In5P4As (space group R-3m, no. 166); PBEsol; elastic stiffness coefficient c44: 49.30 GPa; isotropic Poisson ratio (VRH): 0.297; vL (polycrystal): 4.636 km s⁻¹; transverse wave speed cT in a polycrystalline solid: 2.491 km s⁻¹; Debye temperature ΘD from the average sound velocity: 301.3 K
ZrSi3C4 (space group P-4m2, no. 115); HSE06; V/N: 11.7 Å³/atom
La3AuZn2 (space group P4/mmm, no. 123); HSE06; N(E) within ~0.2 eV of EF: 0.728 states/eV per atom
OsI2F2 (space group Cmmm, no. 65); r2SCAN+rVV10; shortest Os–F bond length: 1.91 Å; shortest Os–I bond length: 2.68 Å
HfGe2O6 (space group C2/c), Al on Hf's site; r2SCAN with HSE06 band edges; FWHM at 300 K of the luminescence from electron capture by a centre of charge 0: 0.77 eV
RuP3O9 (space group P2_1/c, no. 14); r²SCAN; conduction-band density-of-states effective mass: 5.5 m_0; effective density of states at the conduction band edge at 300 K: 3.2e+20 cm⁻³; splitting between the lowest CB and the next like-spin CB: 0.00 eV; energy of the opposite-spin conduction band minimum above the CBM: 1.59 eV; effective mass of a hole (m*h): 9.9 m_0; mdh*: 5.2 m_0
Zn4Se3S (space group R3m, no. 160); a hybrid's calculation of manganese's light (HSE06 ΔSCF on r2SCAN+U's structure, scaled to measurement); Mn²⁺ photoluminescence (PL) energy: 2.16 eV
KTiPSe5 (space group C2/m, no. 12); r2SCAN+rVV10; shear modulus: 8 GPa; Young modulus: 22 GPa
Na5CuO2S (space group P4/mmm); r²SCAN; Fröhlich polaron constant α of conduction electrons: 3.05; polaron binding energy for electrons: 106 meV; m*_pol (electron): 1.2 m_0; hole Fröhlich coupling constant: 7.79; effective LO phonon energy ħω_LO: 33 meV
Y3RuZn (space group Fmmm, no. 69); r²SCAN; Bader partial charge averaged over Y sites: 1.33 e; Bader partial charge averaged over Ru sites: -2.42 e; Bader partial charge averaged over Zn sites: -1.58 e
Be2Ge2As3P (space group C2, no. 5), As-on-P antisite, optimal growth conditions for forming the defect; r2SCAN with HSE06 band edges; formation energy ΔEf with the Fermi level at the center of the bandgap: -0.02 eV
VPN3 (space group Amm2); r²SCAN; slope of ln(magnetic moment) vs. ln(volume): 1.63; bulk modulus under hydrostatic loading: 200 GPa